First-principles data

crystal, symmetry, theory, compression modulus [GPa], experiment
BeSO4, I-4, r2SCAN, 36, -
tetragonal Ru2SmSi2, I4/mmm, r2SCAN, 151, -
rhombohedral Cu3Mg2Ge, R-3m, r2SCAN, 102, -
La3MgC, C2/m, r2SCAN, 36, -
orthorhombic MoMn3N4, Pmn21, r2SCAN, 128, -
triclinic WTbO4Br, P-1, r2SCAN, 47, -
alpha-PbO2-type SnO2, Pbcn, r2SCAN+rVV10, 204, "bulk modulus = 208 GPa (powder, X-ray diffraction in a diamond anvil cell)"
CaMg2Zn, Cmcm, r2SCAN, 38, -
Al4C2SeS, I-4, r2SCAN, 115, -
tetragonal Al4Ni5V, P4/mmm, r2SCAN, 179, -
NaGaGe2O6, C2/c, r2SCAN, 99, -
monoclinic Hg8Cd2S5Se5, Cm, PBEsol, 56, -
monoclinic TiLa2CaO6, C2/m, PBEsol, 141, -
monoclinic NbSb2, C2/m, r2SCAN, 103, -
rhombohedral ZnCu2La, R-3m, r2SCAN, 76, -
tetragonal RuV2B2, P4/mbm, r2SCAN, 294, -
Hf2Zr3In3, Immm, r2SCAN, 105, -
monoclinic MgRbCsGeTe4, C2, r2SCAN+rVV10, 13, -
CuZrF6, P21/c, SevenNet-l3i5 (machine-learned potential), 20, -
K4Zr5O12, P-3m1, r2SCAN, 139, -
tetragonal InAgTe2, P-4m2, r2SCAN, 42, "InAgTe2 (chalcopyrite, I-42d): bulk modulus = 29.6 GPa"
Cu2MgO4, Fd-3m, r2SCAN, 172, -
tetragonal Pd2Rh5Ru, I4/mmm, r2SCAN, 256, -
LiF, -, r2SCANh, 79, bulk modulus = 66.5 GPa (ultrasonic)
Na2BaMnV2O8, P-3, r2SCAN+U, 74, -
ScSnO, P4/nmm, PBEsol, 86, -
WPt9Al2, P4/mmm, r2SCAN, 255, -
rhombohedral Ta5C4N, R-3m, PBEsol, 342, -
Co24Ni5, I-43m, r2SCAN, 211, -
RbIrTaO6, P4122, r2SCAN, 118, -
rhombohedral Zn3BeS2Se2, R3m, PBEsol, 75, -
tetragonal ordered Hf0.5Zr2.5In2, P4/mmm, r2SCAN, 100, -